When rock-salt BaTe (space group Fm-3m) is calculated with PET-OMat-S+D3(BJ) (machine-learned potential), the cell volume per atom is 42.8 A^3/atom. When it is measured, the volume is 42.62 Å³/atom (diffraction).

We ran PBEsol on a 2D form of 1T-TiSSe (space group P3m1) (1 layer thick) (remark: doubtful: it includes the strain energy of another functional's geometry) and found that its cleavage energy is 0.10 J/m^2.

We ran r²SCAN on ScMgCuP₂ (space group P3m1) and found that its cell volume per atom is 17.6 A^3/atom.

We ran r2SCAN+rVV10 on Sr₂SnSe₃ (space group Imm2) and found that its cell volume per atom is 29.7 A^3/atom.

We ran r2SCAN+rVV10 on CsBiO₂ (space group P2₁/c) and found that its G is 13 GPa and its Young's modulus is 36 GPa.

When Ru₂Cu (space group P4/mmm) is calculated with SevenNet-l3i5 (machine-learned potential), the E_f is 0.94 eV per atom.

When spinel zinc orthosilicate is calculated with PBEsol (remark: without LO-TO splitting), the highest Γ-point phonon frequency is 804 cm⁻¹.

When cobalt(IV) oxide (space group Pa-3) is calculated with r2SCAN+U, the bulk modulus K is 271 GPa.